Calculated properties

Calculations on Ti3Se5 in P-1 with r²SCAN yield a resistivity times mean free path along worst axis of 102 ×10⁻¹⁶ Ω m² and a spin polarisation of current of 23 %.
With GGA-PBEsol, we obtain for Zn2Ge2PAs3 in C2 a mean electron effective mass of 0.04 m_e.
Calculations on B2 ScCu in Pm-3m with r²SCAN yield a phonon-limited resistivity at 300 K of 23.0 μΩ cm.
Calculations on NaCoF4 in P2_1/c with r2SCAN+U yield a nearest neighbours (Co–F) of 1.82 Å and a nearest neighbours (Na–F) of 2.22 Å.
Calculations on CaTi2N3 in P-3m1 (double counting: following, bands: r2scan, kelvin: 600, wavelength: 5000) with r2SCAN+DMFT at 600 K with no U on the anions yield a paramagnet's gap in DMFT's optics of 0.0 eV, a reflectance at 5000 nm by DMFT of 92 %, an absorption coefficient at 5000 nm by DMFT of 34.9 per μm, a weight of the conductivity under 0.5 eV by DMFT, as a share of the bands' of 96 %, a solar absorptance of a flat surface by DMFT of 60.3 % and a daylight transmittance of a metal's 10 nm film by DMFT of 62 %.
With SevenNet-0 (machine-learned potential), we obtain for Mg2YNbO6 in R3 a lowest optical phonon at the zone centre (negative if imaginary) of 158.1 cm⁻¹.
With r2SCAN+rVV10 shifted to the HSE06 gap, we obtain for Ca2P2S6 in C2/m a refractive index at long wavelengths of 2.17, an electronic permittivity of 4.71, a refractive index at 589 nm of 2.25, a birefringence at long wavelengths of 0.169, a birefringence at 589 nm of 0.189 and a Abbe number of 20.
Calculations on SrMnAuP in P4/nmm with r²SCAN yield a formation energy of -0.86 eV/atom.
With r2SCAN+rVV10, we obtain for CrSnS3 in P2_1/m a formation energy of -0.71 eV/atom.
Calculations on the iridium(110)–monolayer MoSSe (Se side down) interface with r2SCAN+rVV10 yield a unrelaxed work of separation of 1.873 J/m², a spacing of 2.292 Å and a work function of the contact of 4.838 eV.
Calculations on CsAuHgSe2 in Cmme (on the lattice of CsAuHgS2) with GW (G₀W₀@HSE06) yield a calculated band gap of 2.42 eV.
Calculations on p-type conduction in BaSi6N8 in Imm2 with r2SCAN with spin–orbit coupling yield a Seebeck coefficient at 600 K (doping 1e+18 per cm³) of 755 μV/K, a Seebeck coefficient at 600 K (doping 1e+19 per cm³) of 556 μV/K, a Seebeck coefficient at 600 K (doping 1e+20 per cm³) of 359 μV/K and a Seebeck coefficient at 600 K (doping 1e+21 per cm³) of 168 μV/K.
Calculations on TlCdClF2 in P4mm with r2SCAN with spin–orbit coupling yield a valence spin splitting of 0.00 meV, a conduction spin splitting of 0.00 meV and a conduction spin splitting coefficient α of 0.06 eV Å.
With r²SCAN, we obtain for YV6Sn4 in R-3m a formation energy of -0.26 eV/atom.
With r²SCAN, we obtain for CuMgP4O12 in C2/c (600 K) a lattice thermal conductivity within one 100 nm grain (a) of 1.3 W/(m K), a lattice thermal conductivity within one 100 nm grain (b) of 1.4 W/(m K) and a lattice thermal conductivity within one 100 nm grain (c) of 1.4 W/(m K).
With r²SCAN, we obtain for SrP7 in P2_1/c an electron density of states mass of 1.4 m_e, an effective density of conduction states at 300 K of 4.2e+19 per cm³, a distance to the next conduction band of 0.00 eV, a hole mass of 1.4 m_e, a hole density of states mass of 2.2 m_e and an effective density of valence states at 300 K of 8.4e+19 per cm³.
With r²SCAN, we obtain for Mg6Sn2N in Fm-3m a reflectance (450 nm) of 61 %, a reflectance (550 nm) of 58 %, a reflectance (633 nm) of 56 % and a reflectance (650 nm) of 58 %.
With r2SCAN with spin–orbit coupling, we obtain for HgCdTe2 in Cm (remark: The undoped crystal's own electrons and holes change the coefficient by 10 μV/K or more up to 10¹⁸ per cm³ at 300 K, up to 10¹⁹ at 600 K and up to 10²⁰ at 900 K, and the second set's often at heavier doping and lower temperature too. Those values, of which some even have their sign reversed, hang on the gap, and on giving electrons and holes the same relaxation time. r2SCAN usually makes a gap too narrow. HSE06 gives these bands a gap of 0.45 eV) a undoped conductivity over relaxation time (third, 300 K) of 0.090 ×10¹⁸ per Ω m s, a undoped conductivity over relaxation time (third, 600 K) of 0.55 ×10¹⁸ per Ω m s and a undoped conductivity over relaxation time (third, 900 K) of 1.3 ×10¹⁸ per Ω m s.
With HSE, we obtain for HoP5 in P2_1/m a undoped carriers of each sign (300 K) of 3.4e+13 per cm³, a undoped carriers of each sign (600 K) of 6.5e+16 per cm³ and a undoped carriers of each sign (900 K) of 1.2e+18 per cm³.
Calculations on SrYRh2In4 in Amm2 with r²SCAN yield an absorption of a small sphere in water (400 to 700 nm) of 18 μm²/μm³ and an absorption of a small sphere in water (700 to 1350 nm) of 6.7 μm²/μm³.
With r2SCAN+rVV10 with HSE06 band edges, we obtain for Se at the Cl position (SeCl) in LiNb6Cl19 in Pmma (4j site at (0.15, 0.5, 0.93)) a transition level above valence band (+1/0) of 0.22 eV, a transition level below conduction band (+1/0) of 1.47 eV, a transition level above valence band (0/-1) of 1.13 eV and a transition level below conduction band (0/-1) of 0.56 eV.
With r²SCAN, we obtain for CuZn4 in I4/m an absorption of a small sphere in water (400 to 700 nm) of 8.3 μm²/μm³ and an absorption of a small sphere in water (700 to 1350 nm) of 2.2 μm²/μm³.
With HSE, we obtain for RuGa3(001) surface in P4_2/mnm (terminated by Ga over Ga, from the bulk band edges) a surface ionization energy of 4.26 eV.
Experimentally, unstrained Si (Fd-3m) has a volume of 20.02 Å³/atom (diffraction). Calculations on open-framework Si (Si24) (+1.6% axial strain in the [010] direction) with GGA-PBEsol yield a volume of 21.8 Å³/atom.